## hcp Hf in P63/mmc
WC results
calculated energy band gap: 0.00 eV
measured: band gap = 0 eV (a metal, no gap)

## InN2Sc in R3m, ε_[11-20] = +0.75%, uniaxial
DFT (PBE) results
calculated energy band gap: 1.18 eV

## KNaSi8 in P2/m
HSE06 hybrid DFT results
calculated energy band gap: 0.31 eV

## rock-salt NaF in Fm-3m, +0.5% biaxial strain in the (001) plane
AM05 results
calculated energy band gap: 6.30 eV
measured: unstrained NaF (Fm-3m): band gap = 11.5 eV

## MgHgSe2 in P-4m2
HSE06 hybrid DFT results
calculated energy band gap: 1.51 eV

## AgPtW2 in Pmm2, lattice parameters set to W2IrPt values
DFT (PBEsol) results
calculated energy band gap: 0.00 eV

## CdHg3Y4 in Im-3m
DFT (PBEsol) results
calculated energy band gap: 0.00 eV

## primitive tetragonal B4ErRh4
r2SCAN meta-GGA results
remark: 4f levels left out
calculated energy band gap: 0.00 eV
measured: band gap = 0 eV (a metal, no gap)

## Cm3O3(BO3) in C2/m
HSE06 hybrid DFT results
calculated energy band gap: 4.65 eV

## KCl3·2H2O in P-1
HSE06 hybrid DFT results
calculated energy band gap: 3.43 eV

## NaCa4Ta3S12 in P21/c
HSE06 hybrid DFT results
calculated energy band gap: 3.48 eV

## N2NbO2Ta in P21
r²SCANh results
calculated energy band gap: 2.82 eV